First-principles data

Compound; Space group; Case; Method; Surface ionization energy [eV]; experiment
orthorhombic Se2 Zr1; Pca2_1, orthorhombic; (100) surface, 6.7 Å film; DFT-r2SCAN; 4.47; Se2 Zr1 (P-3m1): surface ionisation energy 6.12 eV (single crystal, (001) face, photoemission)